orthorhombic Hf$_3$GeN in Cmcm by r2SCAN => unscreened free-carrier plasma energy ħω_p 3.45 eV, minimum Drude plasma frequency over polarization directions 2.51 eV, lowest volume plasmon energy E$_p$ 19.62 eV, absorptance averaged over the solar spectrum in the opaque limit 47 %, daylight transmittance of a 10 nm film 29 %, bandwidth of hyperbolic dispersion 0.00 eV
tetragonal TaCoGa$_5$ in P4/mmm by r2SCAN (remark: metallic, and in good metals electrons carry most of the heat) => ratio of bulk modulus to shear modulus 2.60, longitudinal wave velocity 4.74 km s⁻¹, transverse wave speed c$_T$ 2.39 km s⁻¹, v$_m$ 2.68 km s⁻¹, T$_{Debye}$ 323 K, κ$_L$,min 0.87 W/m·K
CaWON2 in Pmc21 by r2SCAN => mean Bader atomic volume of calcium 11.9 Å^3, mean Bader atomic volume of tungsten 10.5 Å^3, mean Bader atomic volume of oxygen 13.6 Å^3, mean Bader atomic volume of nitrogen 14.1 Å^3
rhombohedral Sn$_4$Sb$_3$ in R-3m by r2SCAN+rVV10 => bandwidth of hyperbolic dispersion 0.00 eV, average interband dielectric loss factor ε″ over the 800–2500 nm band 92
Y4GaGe3 in Pmm2 by r2SCAN => shear modulus 60.1 GPa, modulus of elasticity in tension 145 GPa, lateral contraction ratio ν 0.21, mass density 5.81 g/cm^3, bulk modulus of elasticity 82.8 GPa, universal anisotropy index A^U 0.45
tetragonal AcNiSi$_3$ in I4mm by r2SCAN => small-sphere absorption in water over the 400–700 nm range 11 μm²/μm³, small-sphere absorption in water over the 700–1350 nm range 4.6 μm²/μm³
Fr3AlF6 in Fm-3m by r2SCAN => d$_{NN}$(Al–F) 1.82 angstrom, d$_{NN}$(Fr–F) 2.90 angstrom
rhombohedral Sb$_2$S$_3$ in R-3m by r2SCAN + SOC (remark: The undoped crystal's own electrons and holes change the coefficient by 10 μV/K or more up to 10¹⁸ per cm³ at 600 K and up to 10¹⁹ at 900 K, and the second set's often at heavier doping and lower temperature too. Those values hang on the gap, and on giving electrons and holes the same relaxation time. r2SCAN usually makes a gap too narrow. HSE06 gives these bands a gap of 0.70 eV) => σ$_{aa}$/τ at zero doping and T = 300 K 0.00019 ×10¹⁸ per Ω m s, σ$_{aa}$/τ at zero doping and T = 600 K 0.072 ×10¹⁸ per Ω m s, σ$_{aa}$/τ at zero doping and T = 900 K 0.69 ×10¹⁸ per Ω m s, ratio of c-axis electrical conductivity to relaxation time at 300 K without doping 6.9e-05 ×10¹⁸ per Ω m s, ratio of c-axis electrical conductivity to relaxation time at 600 K without doping 0.023 ×10¹⁸ per Ω m s, ratio of c-axis electrical conductivity to relaxation time at 900 K without doping 0.21 ×10¹⁸ per Ω m s
hexagonal SrTe in P6$_3$/mmc by r2SCAN => unit-cell parameter a 4.665 angstrom, c 8.114 angstrom, mass density 4.673 g/cm^3, average nearest-neighbour interatomic distance 3.372 angstrom, min. Te–1NN distance 3.372 angstrom, maximum distance from Te to its first-shell neighbors 3.372 angstrom [experimental value: SrTe (rock-salt, Fm-3m): density 4.83 g/cm³]
orthorhombic Ga$_4$Sb$_4$P$_5$As$_3$ in Pmm2 by GAM (remark: doubtful: it relaxed to a cell whose proportions differ from the given one's by over 8%) => density of states within about 0.4 eV of the Fermi energy 0.369 states/eV per atom
orthorhombic Fe$_3$O$_4$ in Cmcm, phosphorus-for-oxygen substitution (site 2 of 3), substitution level 1/24 by HISS => net spin magnetization integrated over the cell 7 μB, largest on-site spin moment 4.169 μB
trigonal Ba$_9$S$_2$Br$_{14}$ in P-3 by r2SCAN+rVV10 => d$_{NN}$(Ba–S) 2.95 angstrom, d$_{NN}$(Ba–Br) 3.26 angstrom
orthorhombic Hf$_2$Rh$_3$Pd$_3$ in Pmmm by r2SCAN => N(E$_F$) including spin-orbit coupling 0.77 per eV per atom
C8H16Br2CuN8O2 in P21/c by r2SCAN+rVV10 => mean Bader atomic volume of copper 11.2 Å^3, mean Bader atomic volume of carbon 8.1 Å^3, mean Bader atomic volume of oxygen 14.9 Å^3, mean Bader atomic volume of nitrogen 11.1 Å^3, mean Bader atomic volume of hydrogen 6.5 Å^3, mean Bader atomic volume of bromine 37.6 Å^3
Mg2BiN in R-3m by r2SCAN => lowest optical phonon frequency at Γ (imaginary shown as negative) 44.60 cm-1
orthorhombic InGaAsSb in Pmmn by r2SCAN (remark: doubtful: it includes the strain energy of another functional's geometry) => formation enthalpy 0.00 eV atom⁻¹
orthorhombic Ga$_2$Al$_3$P$_4$As in Imm2 by HSE06 => volume per atom 20.9 A^3/atom
tetragonal SrCu$_4$Sn$_2$ in I4/mcm by PBEsol => unit-cell parameter a 8.089 angstrom, c 7.728 angstrom, mass density 7.609 g/cm^3, average nearest-neighbour interatomic distance 2.639 angstrom [experimental value: a = 8.176, c = 7.799 Å (single crystal, diffraction)]
a-Si$_{0.19}$C$_{0.5}$H$_{0.31}$ (1.668 g/cm3) by r2SCAN+rVV10 (remark: a learned potential made the glass) => harmonic specific heat at 500 K 1.34 J/(g K), harmonic specific heat at 600 K 1.48 J/(g K)
trigonal CaAs$_2$O$_6$ in P-31m, arsenic monovacancy by r2SCAN with HSE06 band edges => number of unpaired spins in charge state 0 1, number of unpaired spins in charge state -1 0.00, number of unpaired spins in charge state -2 1, number of unpaired spins in charge state -3 0.00, number of unpaired spins in charge state -4 1
monoclinic C$_4$H$_8$ClCuOS in P2$_1$/c by r2SCAN+rVV10 => mean Bader effective charge Q$_B$ of Cu 0.58 e, mean Bader effective charge Q$_B$ of H 0.07 e, mean Bader effective charge Q$_B$ of C 0.19 e, mean Bader effective charge Q$_B$ of O -1.12 e, mean Bader effective charge Q$_B$ of S -0.07 e, mean Bader effective charge Q$_B$ of Cl -0.69 e
monoclinic FeCr$_2$S$_4$ in C2/m, at p = 12 GPa by AM05 => computed band-gap energy 0.00 eV
tetragonal BaAg$_2$As$_2$ in I4/mmm by r2SCAN => interband ε$_2$ at 0.5 eV 15, interband ε$_2$ at 0.75 eV 14, interband ε$_2$ at 1 eV 14, interband ε$_2$ at 1.25 eV 15, interband ε$_2$ at 1.5 eV 16, interband ε$_2$ at 2 eV 12
tetragonal Mg$_2$Pt$_9$Ir in P4/mmm by PBEsol => lowest optical phonon frequency at Γ (imaginary shown as negative) 57.56 cm-1